DFT results

With DFT-r2SCAN, we obtain for Mn₄Fe₂Ga₃ (P-3m1, No. 164) a PDOS(EF) of manganese 3d orbitals per eV per atom of Mn of 0.57, a PDOS(EF) of iron 3d orbitals per eV per atom of Fe of 0.73, a PDOS(EF) of gallium 4s orbitals per eV per atom of Ga of 0.054 and a PDOS(EF) of gallium 4p orbitals per eV per atom of Ga of 0.24.
Calculations on tetragonal scheelite BiVO4 (I41/a) with DFT (LDA) yield a total (electronic + ionic) dielectric constant of 43.2. Experimentally, BiVO4 (C2/c) has a static permittivity of 68 (polycrystal, microwave measurement at 5 GHz).
With r2SCAN+SOC, we obtain for Hg3CdTe4 (Pmn21) (remark: The undoped crystal's own electrons and holes change the coefficient by 10 μV/K or more up to 10¹⁹ per cm³ at 300 K, up to 10¹⁹ at 600 K and up to 10²⁰ at 900 K, and the second set's often at heavier doping and lower temperature too. Those values, of which some even have their sign reversed, hang on the gap, and on giving electrons and holes the same relaxation time. r2SCAN can close a real gap) an intrinsic thermopower at 300 K of -79 uV/K, an intrinsic thermopower at 600 K of -74 uV/K and an intrinsic thermopower at 900 K of -70 uV/K.
With DFT-r2SCAN, we obtain for the (10-1) surface of HgS (C2/c) a surface energy of 0.20 J m⁻².
Calculations on SrAlSiN₃ (P2₁, No. 4) with DFT-r2SCAN (remark: signs depend on the cell's orientation) yield a r22^el of 0.88 pm/V, a r61^el of -0.38 pm/V, a r41^el of -0.03 pm/V, a r63^el of -0.03 pm/V, a r52^el of -0.04 pm/V and a r32^el of -0.29 pm/V.
With r2SCAN+SOC, we obtain for negative charge carriers (e⁻) in BaCa₂MgSi₂O₈ (P-3m1, No. 164) a Seebeck coefficient at 300 K and a carrier concentration of 1e+18 cm⁻³ of -392 uV/K, a Seebeck coefficient at 300 K and a carrier concentration of 1e+19 cm⁻³ of -202 uV/K and a Seebeck coefficient at 300 K and a carrier concentration of 1e+20 cm⁻³ of -64 uV/K.
Calculations on Na₂Er₂B₂TeO₁₀ (P2₁/c, No. 14) (600 K) with DFT-r2SCAN yield a frequency at which the normalised accumulated lattice thermal conductivity for 100 nm crystallites reaches 50% of 62 1/cm and a frequency at which the normalised accumulated lattice thermal conductivity for 100 nm crystallites reaches 90% of 409 1/cm.
Calculations on Ho3InN (Pm-3m) with DFT-r2SCAN yield a Ho 5d orbital occupancy per atom of 1.9, a mean energy of the filled holmium 5d states measured from the Fermi level of -2.48 eV, an In 5s orbital occupancy per atom of 1.1, a mean energy of the filled indium 5s states measured from the Fermi level of -6.15 eV, an In 5p orbital occupancy per atom of 2.5 and a mean energy of the filled indium 5p states measured from the Fermi level of -1.97 eV.
Calculations on Ag7MnF12 (P-1) with r2SCAN+U yield a degree of spin polarization of the current of 99 %.
With MACE-MPA-0 (machine-learned potential), we obtain for Ca₈SnGeP₂ (I4/mmm, No. 139) a bulk elastic modulus of 37 GPa.
With DFT-r2SCAN, we obtain for La₂Ni₃ZnP₄ (P-4m2, No. 115) a principal component of the electric field gradient at the lanthanum site of -2.10 ×10²¹ V/m², an asymmetry parameter η of the La EFG tensor of 0.00, an absolute value of eQV_zz/h at the lanthanum nucleus of 10.5 MHz, a highest zero-field quadrupole resonance frequency of the La nuclei of 2.25 MHz, a principal component of the electric field gradient at the zinc site of -0.43 ×10²¹ V/m² and an asymmetry parameter η of the Zn EFG tensor of 0.00.
Calculations on CuAg2C3N3S3 (Cm) (+2.4% biaxial strain in the (001) plane) with DFT (LDA) yield a calculated band gap Eg of 1.75 eV.